Calculated properties

| formula | space group | functional | remark | result | expt. |
|---|---|---|---|---|---|
| Sr2InTaO6 | I4/m | HSE06 | without LO-TO splitting | ω_max(Γ) 841 cm^-1 | - |
| NaCl-type BaTe | - | PBEsol0 | - | computed lowest direct band-gap energy E_dir 3.291 eV | - |
| Fe4ZnB4 | P-4m2 | r²SCAN | - | maximum on-site magnetic moment 2.10 Bohr magnetons; magnetization 1.14 T; Fermi-level spin polarization magnitude 24 %; energy by which FM order is favored over the best competing order 6 meV per magnetic atom | - |
| Na2PbSeBr2 | I4/mmm | HSE06 | - | computed min. direct gap 1.50 eV | - |
| Bi in Ge(001) at +2% strain under As at Δμ = −0.42 eV | - | VASP (PBE) | - | E_surf 0.754 J/m²; clearing threshold in Δμ -0.479 eV; distance to the nearest boundary in the phase diagram 0.059 eV; energy of the segregated relative to the unsegregated state -1.48 eV | - |
| LiV(PO4)F2 | P-1 | r2SCAN+U | - | atomic volume 14.4 Å^3/atom | - |
| Ca2Cu2I | P-6m2 | PBE | - | magnetic moment per atom 0.00 μB/atom | - |
| ordered LiBa0.5Sr0.5N | P-3m1 | r2SCAN+rVV10 | - | formation energy -0.49 eV atom⁻¹ | - |
| Cu4HgP2 | P42/mnm | a learned potential, quasi-harmonic to first order, on a structure that the potential relaxed and DFT didn't | - | orientationally averaged coefficient of linear thermal expansion α at room temperature from a machine-learned interatomic potential 15.0 ppm/K; average Grüneisen parameter at room temperature from a machine-learning potential 1.80; thermal pressure coefficient at room temperature from a machine-learning potential 4.84 MPa/K; lattice thermal expansion coefficient (1/a)(da/dT) at room temperature with an ML potential 11.1 ppm/K; linear thermal expansion coefficient along the b axis at room temperature from a machine-learned potential 11.1 ppm/K; linear thermal expansion coefficient α_c at room temperature calculated with a machine learning interatomic potential 22.8 ppm/K | - |
| CaMnO2 | Pmmn | r2SCAN+U | - | maximum on-site magnetic moment 4.25 Bohr magnetons; magnetization 0.00 T; energy by which FM order is favored over the best competing order -22 meV per magnetic atom | - |
| orthorhombic BaF2 | Pnma | PBE | - | atomic volume 18.6 Å^3/atom | BaF2 (Fm-3m): volume 19.86 Å³/atom (diffraction) |
| MgNb2O3N2 | Cmcm | r²SCAN | - | atomic volume 12.5 Å^3/atom | - |
| (SBr2)(POBr3) | P2_1/m | r2SCAN+D4 | - | atomic volume 31.5 Å^3/atom | - |
| LiBe2F5 | P2_1 | r2SCAN+rVV10 | - | mass density 2.36 g cm⁻³; E_compound − E_competing phases 21 meV atom⁻¹; energy of cohesion 5.16 eV atom⁻¹ | - |
| KBaGe2 | Amm2 | a learned potential, which relaxed it where DFT didn't | - | volume of the structure optimised with an ML potential alone 31.80 Å^3/atom; energy of formation from structural optimisation using only a machine-learning force field -0.390 eV atom⁻¹; MLIP hull distance at the MLIP-optimized geometry 62 meV atom⁻¹ | - |
| Cs3Fe2O3F3 | Cm | r2SCAN+U | - | atomic volume 23.5 Å^3/atom | - |